{"compound": "Np1 Rb1 Sn1 Te3", "space_group": "#11", "method": "r²SCAN+rVV10", "energy above the hull (EAH) [meV per atom]": 32, "cohesion energy [eV atom⁻¹]": 3.80, "ρ [g/cm³]": 5.78, "ΔEf with SOC [eV atom⁻¹]": -0.977}
{"compound": "Ni1 O12 Pu3 Rb2", "space_group": "#166", "method": "r2SCAN", "energy above the hull (EAH) [meV per atom]": 67, "cohesion energy [eV atom⁻¹]": 5.07, "ρ [g/cm³]": 6.42, "ΔEf with SOC [eV atom⁻¹]": -2.382}
{"compound": "Bi4 Th3", "space_group": "#220", "method": "r²SCAN+rVV10", "energy above the hull (EAH) [meV per atom]": 0.0, "cohesion energy [eV atom⁻¹]": 4.99, "ρ [g/cm³]": 11.45, "ΔEf with SOC [eV atom⁻¹]": -0.803}
{"compound": "BaYFe2O5", "space_group": "Pmma", "method": "r²SCAN+U", "energy above the hull (EAH) [meV per atom]": 19, "ρ [g/cm³]": 5.91}
{"compound": "K3IBr2", "space_group": "P-3m1", "method": "r²SCAN+rVV10", "energy above the hull (EAH) [meV per atom]": 5, "cohesion energy [eV atom⁻¹]": 3.08, "ρ [g/cm³]": 2.98, "ΔEf with SOC [eV atom⁻¹]": -1.872}
{"compound": "CsNiH3", "space_group": "P63/mmc", "method": "r2SCAN", "energy above the hull (EAH) [meV per atom]": 0.0, "cohesion energy [eV atom⁻¹]": 2.73, "ρ [g/cm³]": 4.17}
{"compound": "Bi1 Ca1 Cl6 K1", "space_group": "#163", "method": "r²SCAN+rVV10", "energy above the hull (EAH) [meV per atom]": 21, "cohesion energy [eV atom⁻¹]": 3.51, "ρ [g/cm³]": 2.96, "ΔEf with SOC [eV atom⁻¹]": -1.953}
{"compound": "Bi1 Cl6 Tl1 V1", "space_group": "#163", "method": "r²SCAN+U+rVV10", "energy above the hull (EAH) [meV per atom]": 40, "ρ [g/cm³]": 4.18, "ΔEf with SOC [eV atom⁻¹]": -1.223}
{"compound": "B2 Br1 Cl5", "space_group": "#6", "method": "r²SCAN+rVV10", "energy above the hull (EAH) [meV per atom]": 2, "cohesion energy [eV atom⁻¹]": 3.65, "ρ [g/cm³]": 2.24}
{"compound": "Co2O(PO4)", "space_group": "I41/amd", "method": "r²SCAN+U", "remark": "One compound that might be among its lowest competing phases, Co6(P3O10)(P2O7)2 (from the Materials Project, space group P2_1/m, with 74 atoms in its primitive cell), went uncalculated, so the energy above the hull may be too low", "energy above the hull (EAH) [meV per atom]": 43}
{"compound": "Cs2 F6 Na1 Ni1", "space_group": "#12", "method": "r²SCAN+U", "energy above the hull (EAH) [meV per atom]": 0.0, "ρ [g/cm³]": 4.61}
{"compound": "F4 Sn1 Sr1", "space_group": "#123", "method": "r2SCAN", "energy above the hull (EAH) [meV per atom]": 80, "cohesion energy [eV atom⁻¹]": 4.68, "ρ [g/cm³]": 4.79, "ΔEf with SOC [eV atom⁻¹]": -3.248}
{"compound": "CsSn", "space_group": "I41/acd", "method": "r2SCAN", "energy above the hull (EAH) [meV per atom]": 0.0, "cohesion energy [eV atom⁻¹]": 2.39, "ρ [g/cm³]": 4.44, "ΔEf with SOC [eV atom⁻¹]": -0.419}
{"compound": "Cl9 Cs3 Ru2", "space_group": "#194", "method": "r²SCAN+rVV10", "energy above the hull (EAH) [meV per atom]": 0.0, "cohesion energy [eV atom⁻¹]": 3.54, "ρ [g/cm³]": 3.95}
{"compound": "Au1 Br7 K2", "space_group": "#139", "method": "r²SCAN+rVV10", "energy above the hull (EAH) [meV per atom]": 72, "cohesion energy [eV atom⁻¹]": 2.45, "ρ [g/cm³]": 4.00, "ΔEf with SOC [eV atom⁻¹]": -0.844}
{"compound": "Ac1 In1 Li2 O4", "space_group": "#121", "method": "r2SCAN", "energy above the hull (EAH) [meV per atom]": 57, "cohesion energy [eV atom⁻¹]": 4.98, "ρ [g/cm³]": 6.61, "ΔEf with SOC [eV atom⁻¹]": -2.428}
{"compound": "F6 Fr3 Ti1", "space_group": "#71", "method": "r²SCAN+U", "energy above the hull (EAH) [meV per atom]": 0.0, "ρ [g/cm³]": 6.02, "ΔEf with SOC [eV atom⁻¹]": -3.269}
{"compound": "Bi2 Cl1 O4 Sc1", "space_group": "#123", "method": "r2SCAN", "energy above the hull (EAH) [meV per atom]": 19, "cohesion energy [eV atom⁻¹]": 4.79, "ρ [g/cm³]": 7.40, "ΔEf with SOC [eV atom⁻¹]": -2.026}
{"compound": "C12H36Br2P4Tc", "space_group": "I-42m", "method": "r²SCAN+rVV10", "energy above the hull (EAH) [meV per atom]": 39, "cohesion energy [eV atom⁻¹]": 3.89, "ρ [g/cm³]": 1.78}
{"compound": "Na3 O7 Sc1 Si2", "space_group": "#62", "method": "r2SCAN", "energy above the hull (EAH) [meV per atom]": 0.0, "cohesion energy [eV atom⁻¹]": 5.69, "ρ [g/cm³]": 2.88}
{"compound": "Al1 Cu1 Ge1 Se4", "space_group": "#82", "method": "r2SCAN", "energy above the hull (EAH) [meV per atom]": 0.0, "cohesion energy [eV atom⁻¹]": 3.64, "ρ [g/cm³]": 4.85, "observed": "Al1 Cu1 Ge1 Se4 (tetragonal): density 4.75 g/cm³"}
{"compound": "Cu3 F12 Li4 Pb1", "space_group": "#204", "method": "r2SCAN", "energy above the hull (EAH) [meV per atom]": 0.0, "cohesion energy [eV atom⁻¹]": 4.06, "ρ [g/cm³]": 5.25, "ΔEf with SOC [eV atom⁻¹]": -2.475}
{"compound": "Cu1 I6 U1", "space_group": "#5", "method": "r²SCAN+U+rVV10", "energy above the hull (EAH) [meV per atom]": 0.0, "ρ [g/cm³]": 5.65, "ΔEf with SOC [eV atom⁻¹]": -0.791}
{"compound": "As3 Ge3 Na1", "space_group": "#26", "method": "r²SCAN+rVV10", "energy above the hull (EAH) [meV per atom]": 0.0, "cohesion energy [eV atom⁻¹]": 3.42, "ρ [g/cm³]": 4.57}
{"compound": "F18 K2 Nb6 Sr1", "space_group": "#148", "method": "r2SCAN", "energy above the hull (EAH) [meV per atom]": 0.0, "cohesion energy [eV atom⁻¹]": 5.29, "ρ [g/cm³]": 4.35}
{"compound": "Bi6 Pb1 S10", "space_group": "#166", "method": "r²SCAN+rVV10", "energy above the hull (EAH) [meV per atom]": 31, "cohesion energy [eV atom⁻¹]": 3.34, "ρ [g/cm³]": 6.66, "ΔEf with SOC [eV atom⁻¹]": -0.324}
{"compound": "Cl3 K2 N3 O5 Os1", "space_group": "#11", "method": "r2SCAN", "energy above the hull (EAH) [meV per atom]": 87, "cohesion energy [eV atom⁻¹]": 3.98, "ρ [g/cm³]": 3.11, "ΔEf with SOC [eV atom⁻¹]": -0.953}
{"compound": "Br2 Ce1 Cl4 Cs2", "space_group": "#139", "method": "r²SCAN+rVV10", "energy above the hull (EAH) [meV per atom]": 7, "cohesion energy [eV atom⁻¹]": 3.85, "ρ [g/cm³]": 3.86}
{"compound": "Li5AlS4", "space_group": "Pmmn", "method": "r2SCAN", "energy above the hull (EAH) [meV per atom]": 0.0, "cohesion energy [eV atom⁻¹]": 3.83, "ρ [g/cm³]": 1.76}
{"compound": "La5 O12 Os2", "space_group": "#12", "method": "r2SCAN", "energy above the hull (EAH) [meV per atom]": 44, "cohesion energy [eV atom⁻¹]": 6.56, "ρ [g/cm³]": 7.30, "ΔEf with SOC [eV atom⁻¹]": -2.886}
{"compound": "Fe3 Ir1 O12 Sr4", "space_group": "#83", "method": "r²SCAN+U", "energy above the hull (EAH) [meV per atom]": 0.0, "ρ [g/cm³]": 6.26, "ΔEf with SOC [eV atom⁻¹]": -2.218}
{"compound": "C10H14B2CdCl4N2O4", "space_group": "P-1", "method": "r²SCAN+rVV10", "energy above the hull (EAH) [meV per atom]": 184, "cohesion energy [eV atom⁻¹]": 4.69, "ρ [g/cm³]": 2.06}